SnSiGe2 [P-4m2], -2.25% biaxial strain in the (001) plane by SCAN => theoretical direct band gap 0.348 eV
cubic Nb3TiC4 [Pm-3m], on the lattice of Nb3CrC4 by DFT (PBEsol) => lowest ω_opt(Γ) (< 0 if imaginary) 223.8 cm⁻¹
tetragonal AgBaSF [P4/nmm], Ni atom occupying an Ag lattice site (Ni_Ag), in the growth that favours it most by r2SCAN with HSE06 band edges (remark: further charges may be stable) => formation energy in the +1 charge state with the Fermi level at the valence band maximum -0.48 eV, formation energy in the 0 charge state with the Fermi level at the valence band maximum 0.76 eV, formation energy in the -1 charge state with the Fermi level at the valence band maximum 2.81 eV
a-Al0.4O0.6, Br atom occupying an O site (Br_O) by HSE06 hybrid DFT (remark: this method failed its lab check; a learned potential made the glass; the carrier often lies away from the defect) => σ of ε(+1/0) − E_VBM over sites 0.56 eV, σ of ε(0/-1) − E_VBM over sites 0.61 eV, σ of ε(+1/-1) − E_VBM over sites 0.56 eV
tetragonal Ru2HfSc [P4/mmm] by r2SCAN meta-GGA => Re εr at 633 nm wavelength 7.2, absorptive part ε2 of the complex permittivity for 633 nm light 19
rhombohedral CuCo2Y [R-3m], double counting: fixed, bands: r2scan, kelvin: 600 by r2SCAN+DMFT at 600 K with a fixed double counting => percentage of magnetic-ion-derived states at the poorer edge of the DMFT gap Eg, reported as 0 if Eg is zero or set by a wide band 0.00 %
trigonal Y2S2Te [P-3m1] by optB88-vdW => formation energy -2.10 eV atom⁻¹
rhombohedral GeP2S6 [R3], conduction-band electrons by r2SCAN + spin-orbit coupling (remark: The undoped crystal's own electrons and holes change the coefficient by 10 μV/K or more up to 10¹⁸ per cm³ at 900 K, and the second set's often at heavier doping and lower temperature too. Those values hang on the gap, and on giving electrons and holes the same relaxation time. r2SCAN usually makes a gap too narrow. HSE06 gives these bands a gap of 1.79 eV) => Seebeck coefficient at 600 K and a carrier concentration of 1e+18 cm⁻³ -644 μV K⁻¹, Seebeck coefficient at 600 K and a carrier concentration of 1e+19 cm⁻³ -449 μV K⁻¹, Seebeck coefficient at 600 K and a carrier concentration of 1e+20 cm⁻³ -273 μV K⁻¹, Seebeck coefficient at 600 K and a carrier concentration of 1e+21 cm⁻³ -122 μV K⁻¹
rhombohedral La6XeO12 [R-3] by r2SCAN+rVV10 => energy separation to the next conduction band at the CBM 0.94 eV, minimum energy spacing between the highest and second-highest valence bands near the band edge 0.75 eV, effective hole mass mh* along the direction of smallest mass 1.40 mₑ, largest principal effective mass of holes 2.46 mₑ, absolute VBM offset between spin channels 0.00 eV, separation ΔE between the top valence band and the next lower band at the hole band edge 0.98 eV
C7H2NBr2Cl [P21/m] by r2SCAN+rVV10 => volume 15.4 Å³ per atom [experimental value: volume = 16.08 Å³/atom (173 K, diffraction)]
L12 Pt3Tm by r2SCAN meta-GGA => elastic stiffness C11 285 GPa, elastic stiffness C12 156 GPa, elastic stiffness C44 101 GPa
CaY2HfO6 [R3] by r2SCAN meta-GGA (remark: signs depend on the cell's orientation) => EO coefficient r13 -1.13 pm/V, EO coefficient r11 -1.04 pm/V, EO coefficient r33 -0.65 pm/V, EO coefficient r51 -0.46 pm/V, EO coefficient r22 -0.16 pm/V, EO coefficient r41 -0.07 pm/V
monoclinic Sc6As3TeSe2 [C2/m] by r2SCAN meta-GGA => Te-site Vzz -1.51 ×10²¹ V/m², Te-site field-gradient asymmetry parameter 0.30, Se-site Vzz 1.08 ×10²¹ V/m², Se-site field-gradient asymmetry parameter 0.96
rhombohedral RbZn2BO3Cl2 [R32] by r2SCAN meta-GGA => rate of change of the band gap with pressure 62.8 meV/GPa, theoretical volume deformation potential of the band gap aV -1.73 eV, theoretical volume deformation potential of the minimum direct band gap -1.31 eV, modulus of hydrostatic compression 27.6 GPa
tetragonal Ni4Ti3 [I4/mmm] by DFT-LDA (remark: doubtful: it includes the strain energy of another functional's geometry) => formation energy -0.35 eV atom⁻¹
HoIr2Si2 [I4/mmm] by r2SCAN meta-GGA => ρλ figure of merit along the worst transport axis 20.5 ×10⁻¹⁶ Ω m²